PBEsol run on Mn4AuSn5 in P4/mmm finished: spin polarization near EF = -29.73 %, largest on-site spin moment = 2.815 Bohr magnetons
HSE06 run on delafossite AgInO2, chromium substituting for silver, 25% Cr doping (remark: doubtful: the moment doesn't fit the electron count, so bands are partly filled on this k-mesh) finished: theoretical maximum bandgap in the neighbourhood of the Fermi energy = 0.615 eV, theoretical energy gap between occupied and unoccupied states = 0.000 eV, net spin magnetization integrated over the cell = 4.75 Bohr magnetons, largest on-site spin moment = 3.466 Bohr magnetons; vs observed: undoped AgInO2 (3-layer polytype, R-3m): band gap 2.05 eV (powder, diffuse reflectance)
r2SCAN with HSE06 band edges run on AlTaO4 in Pbcn, vacancy on the tantalum sublattice finished: ZPL energy for electron capture by the -4 charge state = 2.90 eV, dFC (electron capture, initial charge state -4) = 1.79 eV, ⟨ħω⟩ (e⁻ capture, initial q = -4) = 66 meV, lower bound on the Huang–Rhys factor S for electron capture in charge state -4 = 27.1, classical CC-diagram barrier to nonradiative electron trapping by a defect of charge -4 = 0.17 eV, peak emission energy Eem for electron capture at charge -4 (if radiative) = 1.11 eV
r2SCAN run on Sc3AsS2 in Immm finished: compression modulus = 100 GPa
PBEsol run on YLiAu4 in R3m finished: basal-plane resistivity scaling figure of merit (ρ0λ) = 19.86 10⁻¹⁶ Ω m², bulk resistivity × MFP, c direction = 54.74 10⁻¹⁶ Ω m², Poisson's ratio (Voigt–Reuss–Hill average) = 0.364, longitudinal wave velocity of the polycrystalline aggregate = 3.449 km/s, transverse sound velocity vt of the polycrystalline aggregate = 1.593 km/s, Debye temperature from elastic wave velocities = 204.9 K
MACE-MPA-0 (machine-learned potential) run on LaIr2In2 in I4/mmm (remark: without LO-TO splitting) finished: maximum zone-center phonon frequency (no LO-TO splitting) = 201 1/cm
HSE06 run on VSbO4 in I41md, (101)-oriented surface, terminated by a half layer of O, with SbO2 beneath, from the bulk band edges finished: conduction band minimum below the vacuum level = 4.3 eV
r2SCAN run on Sc2MgAg2 in P4/mbm finished: compression modulus = 75 GPa
r2SCAN+U run on Cr2O3 in Ia-3 finished: energy above hull (E_hull) = 65 meV/atom, density = 5.03 g cm⁻³; vs observed: Cr2O3 (R-3c): density 5.2 g/cm³ (theoretical full density)
PET-OMat-S (machine-learned potential) run on CoPt2Ni in Pmm2 finished: G_Hill = 78.04 GPa, Young's modulus (Voigt–Reuss–Hill average) = 207.0 GPa, Poisson's ratio (Voigt–Reuss–Hill average) = 0.327, longitudinal wave velocity of the polycrystalline aggregate = 4.398 km/s, transverse sound velocity vt of the polycrystalline aggregate = 2.232 km/s, Debye temperature from elastic wave velocities = 313.1 K
r2SCAN run on ZrCuSiP in P4/nmm finished: electric field gradient Vzz at Zr = 2.29 ×10²¹ V/m², quadrupole asymmetry parameter for zirconium = 0.00, magnitude of the Zr quadrupole coupling constant = 9.75 MHz, highest NQR transition frequency for Zr = 2.92 MHz, electric field gradient Vzz at Cu = 1.40 ×10²¹ V/m², quadrupole asymmetry parameter for copper = 0.00
HSE06 run on W3VS5Se3 in Pm, neutral W vacancy (site 3 of 3), 24-atom cell, from the pure elements (remark: doubtful: it includes the strain energy of another functional's geometry) finished: formation energy = 6.0 eV
r2SCAN+rVV10 run on ordered Ba0.5Sr0.5MoO4 in Pm (remark: doubtful: it includes the strain energy of another functional's geometry) finished: formation energy referenced to the P21/m phases of BaMoO4 and SrMoO4 = 11.54 meV/atom
r2SCAN run on LaAs2P in Pm, at 600 K finished: size of cubic forces relative to harmonic forces in per cent for classical thermal motion = 26, percentage contribution of four-phonon processes to the scattering of heat-carrying phonons = 11, Wigner coherence term as a percentage of total κL = 2
r2SCAN+rVV10 run on R-3m NaErS2(10-11) deposited on Pnma Ca2Ge(001) finished: ideal work of separation (W_sep) = 0.831 J m-2, shortest film–substrate distance = 2.68 Å, interfacial dipole = 0.144 eV
r2SCAN+rVV10 run on InSb2Te in P4/mmm finished: average QTAIM charge of In = 0.62 e, average QTAIM charge of Sb = -0.03 e, average QTAIM charge of Te = -0.55 e
r2SCAN+rVV10 run on In4SbAs3 in P-43m finished: rigidity modulus = 26 GPa, Young's modulus = 68 GPa
r2SCAN+rVV10 run on Cu(111) coating on Ta2O5(100) (B-type pentoxide type) (remark: this method failed a lab check: a work of adhesion's change between two substrates) finished: separation work = 0.830 J m-2, Wad (capped at 2γ_metal) = 0.830 J m-2, contact angle θ = 124 deg
r2SCAN+DMFT at 600 K with J = 0.88 eV and a fixed double counting, paramagnetic run on Mn2AlC in P63/mmc, j: 0.88, double counting: fixed, bands: r2scan, kelvin: 600 finished: DMFT gap in the paramagnetic phase = 0.0 eV, largest long-time local moment (z component, paramagnetic DMFT) = 1.59 Bohr magnetons, largest unscreened (instantaneous) local moment along one axis within DMFT = 2.45 Bohr magnetons
r2SCAN run on Y4AsP2 in Cmcm finished: compression modulus = 80 GPa
r2SCAN run on Pb2RhOsO6 in C2/m finished: net magnetization = 0.0 μ_B/atom
HSE06 run on MgInAlTe4 in I-4 finished: theoretical energy gap = 2.2 eV
r2SCAN with HSE06 band edges run on ordered In0.25Ga1.75O3 in P-1, tin substituting for indium finished: E(1+/0) - E_VBM = 3.90 eV, donor ionization energy (1+/0) = 0.03 eV
r2SCAN+rVV10 run on Rb3Ag3MgBr8 in R-3m finished: effective mass of electrons in the (001) plane = 0.32 mₑ, electron effective mass along the c axis = 0.35 mₑ